crystal  symmetry  theory  result  expt.
Ba<sub>2</sub>BiAlSe<sub>5</sub>  Cmc2<sub>1</sub>, no. 36  r2SCAN+rVV10  gap slope with pressure -18.8 meV/GPa; computed gap slope with log volume 0.77 eV; computed least direct gap slope with log volume -0.14 eV; hydrostatic bulk modulus 40.6 GPa  -
ScNaCs2Sb2  Ibam  r2SCAN+rVV10  gap slope with pressure -9.7 meV/GPa; computed gap slope with log volume 0.20 eV; computed least direct gap slope with log volume -0.10 eV; hydrostatic bulk modulus 20.3 GPa  -
BiGaRh<sub>2</sub>S<sub>6</sub>  P2<sub>1</sub>/m, no. 11  r2SCAN  gap slope with pressure 0.6 meV/GPa; computed gap slope with log volume -0.03 eV; computed least direct gap slope with log volume -1.95 eV; hydrostatic bulk modulus 56.1 GPa  -
CdCo(AsO<sub>4</sub>)(OH)  Pnma, no. 62  r2SCAN+U  gap slope with pressure -22.2 meV/GPa; computed gap slope with log volume 2.07 eV; computed least direct gap slope with log volume 2.02 eV; log moment slope with log volume 0.00; hydrostatic bulk modulus 93.2 GPa  -
ferroelastic K<sub>3</sub>Na(SeO<sub>4</sub>)<sub>2</sub>  -  r2SCAN  gap slope with pressure 70.7 meV/GPa; computed gap slope with log volume -2.38 eV; computed least direct gap slope with log volume -2.36 eV; hydrostatic bulk modulus 33.6 GPa  -
C7H12O10PbS  P-1  r2SCAN+rVV10  gap slope with pressure -37.7 meV/GPa; computed gap slope with log volume 1.14 eV; computed least direct gap slope with log volume 0.15 eV; hydrostatic bulk modulus 30.2 GPa  -
Ag<sub>2</sub>ZnSnS<sub>4</sub>  I-4, no. 82  r2SCAN  gap slope with pressure 21.0 meV/GPa; computed gap slope with log volume -1.30 eV; computed least direct gap slope with log volume -1.30 eV; hydrostatic bulk modulus 61.6 GPa  -
InO(OH)  P213  r2SCAN  gap slope with pressure 46.6 meV/GPa; computed gap slope with log volume -7.24 eV; computed least direct gap slope with log volume -6.49 eV; hydrostatic bulk modulus 155 GPa  -
HfSnGe2O7  C2  r2SCAN  gap slope with pressure 9.8 meV/GPa; computed gap slope with log volume -0.85 eV; computed least direct gap slope with log volume -0.69 eV; hydrostatic bulk modulus 86.7 GPa  -
In<sub>2</sub>S<sub>3</sub>  C2/m, no. 12  r2SCAN  gap slope with pressure 88.1 meV/GPa; computed gap slope with log volume -5.30 eV; computed least direct gap slope with log volume -5.25 eV; hydrostatic bulk modulus 60.2 GPa  In2S3 (I41/amd): bulk modulus 63 GPa (powder, high-pressure X-ray diffraction); In2S3 (spinel, Fd-3m): pressure slope of the gap 76 meV/GPa (298 K, indirect gap, optical absorption)
MgZnGeO<sub>4</sub>  P4<sub>1</sub>22, no. 91  r2SCAN  gap slope with pressure 39.9 meV/GPa; computed gap slope with log volume -7.15 eV; computed least direct gap slope with log volume -7.14 eV; hydrostatic bulk modulus 179 GPa  -
Ag<sub>3</sub>GeP<sub>7</sub>  P2<sub>1</sub>/m, no. 11  r2SCAN  gap slope with pressure -10.5 meV/GPa; computed gap slope with log volume 0.79 eV; computed least direct gap slope with log volume 0.74 eV; hydrostatic bulk modulus 75.5 GPa  -